Calculated properties

KZnAs (space group P63/mmc, hexagonal) / r2SCAN+rVV10 with independent particles and HSE06's gap / electronic permittivity by independent particles: 7.87 / spread of the onset of absorption between polarisations: 1.58 eV / limiting solar efficiency of a film 500 nm thick: 31.9 % / absorption coefficient at 589 nm: 12.62 per μm
Na4SrSb2 (space group R-3m, rhombohedral) / r2SCAN+rVV10 with independent particles and r2SCAN+rVV10's gap / electronic permittivity by independent particles: 8.20 / spread of the onset of absorption between polarisations: 0.14 eV
SnSb2Te3I2 (space group R-3m, rhombohedral) / r2SCAN+rVV10 with independent particles and HSE06's gap / electronic permittivity by independent particles: 19.72 / spread of the onset of absorption between polarisations: 0.00 eV / absorption coefficient at 589 nm: 62.90 per μm
Cs4BeSb2 (space group R-3m, rhombohedral) / r2SCAN+rVV10 with independent particles and r2SCAN+rVV10's gap / electronic permittivity by independent particles: 5.55 / spread of the onset of absorption between polarisations: 0.02 eV
Sr3SiI2 (space group Immm, orthorhombic) / r2SCAN+rVV10 with independent particles and r2SCAN+rVV10's gap / electronic permittivity by independent particles: 9.43 / spread of the onset of absorption between polarisations: 0.52 eV
GaGeSe (space group R-3m, rhombohedral) / r2SCAN+rVV10 with independent particles and r2SCAN+rVV10's gap / electronic permittivity by independent particles: 9.93 / spread of the onset of absorption between polarisations: 1.22 eV
Ca2ZnN2 (space group I4/mmm) / r2SCAN with independent particles and HSE06's gap / electronic permittivity by independent particles: 5.63 / spread of the onset of absorption between polarisations: 0.04 eV / limiting solar efficiency of a film 500 nm thick: 6.9 % / absorption coefficient at 589 nm: 0.03 per μm
Cs3VS4 (space group Pnma) / an independent-particle absorption spectrum (r2SCAN+rVV10, shifted to HSE06's gap) / electronic permittivity by independent particles: 4.41 / long-wave birefringence by independent particles: 0.019 / long-wave refractive index by independent particles: 2.10 / Abbe number: 6.7 / spread of the onset of absorption between polarisations: 0.01 eV / calculated height of the onset of absorption above the band gap: 0.08 eV
CaZn2P2 (space group P-3m1), gap: HSE06, wavelength: 589, thickness: 500 / r2SCAN with independent particles and HSE06's gap / electronic permittivity by independent particles: 9.12
CsBaCrF6 (space group P63mc, hexagonal), gap: own, wavelength: 589, thickness: 500 / r2SCAN+U with independent particles and r2SCAN+U's gap / electronic permittivity by independent particles: 2.61
Na2Te2 (space group Pbam, orthorhombic) / r2SCAN+rVV10 with independent particles and HSE06's gap / electronic permittivity by independent particles: 10.50 / spread of the onset of absorption between polarisations: 0.16 eV / limiting solar efficiency of a film 30 nm thick: 6.4 % / absorption coefficient at 589 nm: 84.98 per μm
K2HgSiS4 (space group I-4, tetragonal), gap: HSE06, wavelength: 1064, thickness: 500 / PBE with independent particles and HSE06's gap / electronic permittivity by independent particles: 4.79
Ca2CoH5 (space group I4mm, tetragonal), gap: HSE06, wavelength: 589, thickness: 500 / r2SCAN with independent particles and HSE06's gap / electronic permittivity by independent particles: 6.05
Sn3O4 (space group P21/c, monoclinic) / r2SCAN with independent particles and HSE06's gap / electronic permittivity by independent particles: 5.10 / Abbe number: 9.4 / spread of the onset of absorption between polarisations: 0.40 eV / limiting solar efficiency of a film 500 nm thick: 4.4 % / absorption coefficient at 589 nm: 0.00 per μm
Na3Br3(ClO2)2 (space group C2/m, monoclinic), gap: HSE06, wavelength: 589, thickness: 500 / r2SCAN with independent particles and HSE06's gap / electronic permittivity by independent particles: 3.45
ilmenite CdSnO3 (space group R-3) / r2SCAN with independent particles and r2SCAN's gap / electronic permittivity by independent particles: 4.33 / spread of the onset of absorption between polarisations: 0.16 eV
monoclinic InSe (space group C2/m) / r2SCAN with independent particles and rev-vdW-DF2's gap / electronic permittivity by independent particles: 12.56 / spread of the onset of absorption between polarisations: 0.33 eV [measured: InSe (R3m): electronic permittivity 7.4 (in the basal plane)]
BaAcAgO3 (space group Pmmn, orthorhombic) / an independent-particle absorption spectrum (r2SCAN, shifted to HSE06's gap) / electronic permittivity by independent particles: 4.53 / long-wave birefringence by independent particles: 0.140 / long-wave refractive index by independent particles: 2.13 / spread of the onset of absorption between polarisations: 0.90 eV / calculated height of the onset of absorption above the band gap: 0.35 eV
CsCu3S2 (space group P-3m1) / an independent-particle absorption spectrum (r2SCAN, shifted to HSE06's gap) / electronic permittivity by independent particles: 4.63 / long-wave birefringence by independent particles: 0.242 / long-wave refractive index by independent particles: 2.15 / Abbe number: 6.6 / spread of the onset of absorption between polarisations: 0.89 eV / calculated height of the onset of absorption above the band gap: 0.20 eV
YAH (YAlO3) / an independent-particle absorption spectrum (r2SCAN, shifted to HSE06's gap) / electronic permittivity by independent particles: 3.36 / long-wave birefringence by independent particles: 0.045 / long-wave refractive index by independent particles: 1.83 / birefringence at 589 nm, if that lies below the direct gap: 0.046 / refractive index at 589 nm, if that lies below the direct gap: 1.86 / spread of the onset of absorption between polarisations: 0.58 eV [measured: YAlO3 (Pnma): size of the birefringence 0.017 (single crystal, at 589 nm); YAlO3 (orthorhombic distorted perovskite (Pbnm), Pnma): electronic permittivity 3.7 (single crystal, along c, 300 K, spectroscopic ellipsometry); YAlO3 (perovskite): refractive index 1.94 (emission peak 347 nm)]
LiBaSb (space group P63/mmc, hexagonal) / an independent-particle absorption spectrum (r2SCAN+rVV10, shifted to HSE06's gap) / electronic permittivity by independent particles: 8.49 / long-wave birefringence by independent particles: 0.156 / long-wave refractive index by independent particles: 2.91 / spread of the onset of absorption between polarisations: 0.52 eV / calculated height of the onset of absorption above the band gap: 0.23 eV
cubic CsSnCl3 / r2SCAN+rVV10 with independent particles and HSE06's gap / electronic permittivity by independent particles: 5.06 / spread of the onset of absorption between polarisations: 0.00 eV / absorption coefficient at 589 nm: 8.43 per μm
Mg2ZnBN3 (space group P63/mmc, hexagonal) / r2SCAN+rVV10 with independent particles and HSE06's gap / electronic permittivity by independent particles: 4.31 / spread of the onset of absorption between polarisations: 2.94 eV / limiting solar efficiency of a film 500 nm thick: 18.7 % / absorption coefficient at 589 nm: 0.00 per μm
ZnIn2Te4 (space group I-42m, tetragonal) / r2SCAN+rVV10 with independent particles and r2SCAN+rVV10's gap / electronic permittivity by independent particles: 9.28 / spread of the onset of absorption between polarisations: 0.31 eV
antifluorite Rb2O / an independent-particle absorption spectrum (r2SCAN, shifted to HSE06's gap) / electronic permittivity by independent particles: 3.15 / long-wave birefringence by independent particles: 0.000 / long-wave refractive index by independent particles: 1.78 / Abbe number: 12.9 / spread of the onset of absorption between polarisations: 0.00 eV / calculated height of the onset of absorption above the band gap: 0.68 eV
LaAl(BO3)2 (space group R-3, rhombohedral), gap: HSE06, wavelength: 589, thickness: 500 / r2SCAN with independent particles and HSE06's gap / electronic permittivity by independent particles: 3.02
Sr4SiAs4 (space group I-42m, tetragonal) / r2SCAN+rVV10 with independent particles and r2SCAN+rVV10's gap / electronic permittivity by independent particles: 9.09 / spread of the onset of absorption between polarisations: 0.36 eV
NaCuS (space group Cmcm, orthorhombic) / r2SCAN+rVV10 with independent particles and HSE06's gap / electronic permittivity by independent particles: 5.37 / spread of the onset of absorption between polarisations: 1.62 eV / limiting solar efficiency of a film 500 nm thick: 16.8 % / absorption coefficient at 589 nm: 0.00 per μm
Li2Cd3SiAs4 (space group I-42m, tetragonal) / r2SCAN with independent particles and r2SCAN's gap / electronic permittivity by independent particles: 13.13 / spread of the onset of absorption between polarisations: 0.21 eV
HgCdTi2O6 (space group Pmn21) / r2SCAN with independent particles and HSE06's gap / electronic permittivity by independent particles: 5.97 / Abbe number: 14.9 / spread of the onset of absorption between polarisations: 0.15 eV / limiting solar efficiency of a film 500 nm thick: 1.2 % / absorption coefficient at 589 nm: 0.00 per μm
TlCaI3 (space group Cmcm), gap: HSE06, wavelength: 589, thickness: 500 / r2SCAN+rVV10 with independent particles and HSE06's gap / electronic permittivity by independent particles: 4.57
Nb2Ni3S8 (space group Pbam, orthorhombic) / an independent-particle absorption spectrum (r2SCAN, shifted to HSE06's gap) / electronic permittivity by independent particles: 13.66 / long-wave birefringence by independent particles: 0.221 / long-wave refractive index by independent particles: 3.70 / spread of the onset of absorption between polarisations: 0.14 eV / calculated height of the onset of absorption above the band gap: 0.24 eV